Compound & Symmetry & Case & Method & Volume [Å³ per atom] & expt. \\
\hline
PbZnTe2 & I-42d & - & PET-OMAD-S (machine-learned potential) & 35.4 & - \\
CdO (cadmium(II) oxide) & Fm-3m & uniaxial strain ε = -1.6% along [001] & PET-OMat-S (machine-learned potential) & 13.6 & unstrained CdO (Fm-3m): volume = 12.95 Å³/atom (diffraction) \\
PtInSi2 & Cmce & - & r²SCAN & 18.4 & - \\
Tl2PbPuS4 & P2/m & - & r2SCAN+rVV10 & 27.0 & - \\
Cr2Mn3Al & P4/mmm & - & PBEsol & 11.1 & - \\
Sr4Ga6O12S & I-43m & - & PBEsol & 18.5 & - \\
SrTiPt2Ga & I-4m2 & -1% biaxial strain in the (001) plane & r2SCAN-L & 20.2 & - \\
Sc2MoS & R-3m & - & SevenNet-l3i5 (machine-learned potential) & 18.1 & - \\